Simulation summary

compound  space group  functional  result  experiment
NiTeS2  R-3m  DFT-r2SCAN  energy above the convex hull 120 meV/atom; crystal binding energy relative to isolated atoms 3.41 eV per atom; electronic density of states at the Fermi level N(EF) 0.47 per eV per atom; γ_band 4.44 mJ/(mol K²); D_calc 5.21 g cm⁻³; ΔEf with SOC -0.201 eV per atom  -
Ti3Cu4Si2 (titanium copper silicide)  P-62m  DFT-r2SCAN  energy above the convex hull 9 meV/atom; crystal binding energy relative to isolated atoms 4.77 eV per atom; electronic density of states at the Fermi level N(EF) 0.45 per eV per atom; γ_band 9.54 mJ/(mol K²); D_calc 6.20 g cm⁻³  -
intermetallic MgZrRh  P4/nmm  DFT-r2SCAN  energy above the convex hull 25 meV/atom; crystal binding energy relative to isolated atoms 4.84 eV per atom; electronic density of states at the Fermi level N(EF) 0.49 per eV per atom; γ_band 3.45 mJ/(mol K²); D_calc 6.65 g cm⁻³  -
Ag3Br3Cl2  Cm  r2SCAN+rVV10  energy above the convex hull 38 meV/atom; crystal binding energy relative to isolated atoms 2.50 eV per atom; electronic density of states at the Fermi level N(EF) 0.17 per eV per atom; γ_band 3.28 mJ/(mol K²); D_calc 4.95 g cm⁻³  -
Y6Rh2AuTe3 (yttrium rhodium gold telluride)  C2/m  r2SCAN+rVV10  energy above the convex hull 81 meV/atom; crystal binding energy relative to isolated atoms 5.26 eV per atom; electronic density of states at the Fermi level N(EF) 0.48 per eV per atom; γ_band 13.4 mJ/(mol K²); D_calc 6.84 g cm⁻³; ΔEf with SOC -1.172 eV per atom  -
intermetallic Hf2Nb2Rh  I4/mmm  DFT-r2SCAN  energy above the convex hull 0.0 meV/atom; crystal binding energy relative to isolated atoms 6.61 eV per atom; electronic density of states at the Fermi level N(EF) 0.94 per eV per atom; γ_band 11.10 mJ/(mol K²); D_calc 11.73 g cm⁻³; ΔEf with SOC -0.408 eV per atom  -
intermetallic V2Mn4Al3  P-3m1  DFT-r2SCAN  energy above the convex hull 15 meV/atom; crystal binding energy relative to isolated atoms 4.01 eV per atom; electronic density of states at the Fermi level N(EF) 0.44 per eV per atom; γ_band 9.27 mJ/(mol K²); D_calc 5.32 g cm⁻³  -
intermetallic Zr2TaIr3  Immm  DFT-r2SCAN  energy above the convex hull 0.0 meV/atom; crystal binding energy relative to isolated atoms 7.67 eV per atom; electronic density of states at the Fermi level N(EF) 0.32 per eV per atom; γ_band 4.50 mJ/(mol K²); D_calc 14.57 g cm⁻³; ΔEf with SOC -0.882 eV per atom  -
CuAg2Au2Zn  Pmc21  DFT-r2SCAN  energy above the convex hull 20 meV/atom; crystal binding energy relative to isolated atoms 3.09 eV per atom; electronic density of states at the Fermi level N(EF) 0.23 per eV per atom; γ_band 3.18 mJ/(mol K²); D_calc 12.89 g cm⁻³; ΔEf with SOC -0.100 eV per atom  -
Sc5CN4  I4/m  DFT-r2SCAN  energy above the convex hull 100 meV/atom; crystal binding energy relative to isolated atoms 6.45 eV per atom; electronic density of states at the Fermi level N(EF) 0.28 per eV per atom; γ_band 6.6 mJ/(mol K²); D_calc 4.17 g cm⁻³  -
Zr3TiN  C2/m  DFT-r2SCAN  energy above the convex hull 76 meV/atom; crystal binding energy relative to isolated atoms 6.09 eV per atom; electronic density of states at the Fermi level N(EF) 0.72 per eV per atom; γ_band 8.50 mJ/(mol K²); D_calc 6.04 g cm⁻³  -
ZrPd2P2  P-3m1  DFT-r2SCAN  energy above the convex hull 25 meV/atom; crystal binding energy relative to isolated atoms 5.03 eV per atom; electronic density of states at the Fermi level N(EF) 0.65 per eV per atom; γ_band 7.65 mJ/(mol K²); D_calc 7.34 g cm⁻³  -
intermetallic Pd6AlSn  P4/mmm  DFT-r2SCAN  energy above the convex hull 32 meV/atom; crystal binding energy relative to isolated atoms 4.48 eV per atom; electronic density of states at the Fermi level N(EF) 0.65 per eV per atom; γ_band 12.24 mJ/(mol K²); D_calc 10.66 g cm⁻³; ΔEf with SOC -0.540 eV per atom  -
NbAs (niobium arsenide)  P-6m2  DFT-r2SCAN  energy above the convex hull 6 meV/atom; crystal binding energy relative to isolated atoms 5.44 eV per atom; electronic density of states at the Fermi level N(EF) 0.18 per eV per atom; γ_band 0.84 mJ/(mol K²); D_calc 7.92 g cm⁻³  NbAs (I41md): Sommerfeld coefficient = 0.09 mJ/(mol K²) (below 7 K, by thermal relaxation calorimetry, on three single crystals together); NbAs (tetragonal, I41md): density = 7.93 g/cm³
intermetallic NbNiRu2  P4/mmm  DFT-r2SCAN  energy above the convex hull 0.0 meV/atom; crystal binding energy relative to isolated atoms 6.14 eV per atom; electronic density of states at the Fermi level N(EF) 0.81 per eV per atom; γ_band 7.64 mJ/(mol K²); D_calc 10.73 g cm⁻³  -
La5SbSe4  Immm  r2SCAN+rVV10  energy above the convex hull 11 meV/atom; crystal binding energy relative to isolated atoms 5.59 eV per atom; electronic density of states at the Fermi level N(EF) 0.56 per eV per atom; γ_band 13.3 mJ/(mol K²); D_calc 6.38 g cm⁻³; ΔEf with SOC -2.116 eV per atom  -